First-principles data

Compound  Space group  experiment  Theory  Result
calcium magnesium bismuth iodide (CaMgBiI)  P-3m1, trigonal  -  r2SCAN+rVV10  density 4.88 g/cm³; energy above competing phases 13 meV/atom; cohesive energy 3.12 eV/atom
Ta6Sn2B  P-62m  -  r2SCAN meta-GGA  density 14.03 g/cm³; cohesive energy 6.86 eV/atom; states at Fermi level 0.44 per eV per atom
intermetallic LiPd  P-6m2, hexagonal  a = 2.767, c = 4.149 Å (diffraction)  DFT (PBEsol)  density 6.971 g/cm³; mean distance to the nearest neighbour 2.610 Å; lattice constant a 2.741 Å; lattice constant c 4.150 Å; mean distance from the Pd site to its 12 nearest neighbours 2.675 Å
tantalum beryllium boride (TaBeB)  P-6m2, hexagonal  -  r2SCAN meta-GGA  density 11.26 g/cm³; cohesive energy 6.71 eV/atom; states at Fermi level 0.06 per eV per atom
titanium platinum antimonide (Ti3Pt4Sb4)  P-43m, cubic  -  r2SCAN meta-GGA  density 9.95 g/cm³; energy above competing phases 38 meV/atom; cohesive energy 5.11 eV/atom
calcium ruthenium phosphide (CaRu2P2)  I4/mmm, tetragonal  -  DFT (PBEsol)  density 6.45 g/cm³; states at Fermi level 0.28 per eV per atom
BI3  P63/mmc  BI3 (P63/m): density = 3.96 g/cm³ (298 K), cohesive energy = 2.38 eV per atom (heats of formation)  r2SCAN+rVV10  density 3.19 g/cm³; energy above competing phases 91 meV/atom; cohesive energy 2.64 eV/atom
magnesium gallium telluride (MgGa2Te4)  P21, monoclinic  -  r2SCAN+rVV10  density 4.95 g/cm³; energy above competing phases 56 meV/atom; cohesive energy 3.07 eV/atom